## monoclinic HfO2 in P21/c, Ba on Hf's site next to a vacancy of O
HSE06 results
pair binding energy (energy cost of separating the pair) for Ba_Hf^{2-} + V_O^{2+} -> (Ba_Hf-V_O)^{0}: 2.94 eV
pair binding energy (energy cost of separating the pair) for Ba_Hf^{2-} + V_O^{+} -> (Ba_Hf-V_O)^{-}: 1.90 eV
pair binding energy (energy cost of separating the pair) for Ba_Hf^{2-} + V_O^{0} -> (Ba_Hf-V_O)^{2-}: 0.77 eV
pair binding energy (energy cost of separating the pair) for Ba_Hf^{2-} + V_O^{-} -> (Ba_Hf-V_O)^{3-}: 0.51 eV

## NbS2 in I4_1/a
PBEsol results
remark: without LO-TO splitting
highest phonon wavenumber at q = 0 (without LO–TO splitting): 450 1/cm
experiment: NbS2 (3-layer polytype, R3m): highest zone-centre phonon = 450 cm⁻¹ (Raman spectroscopy)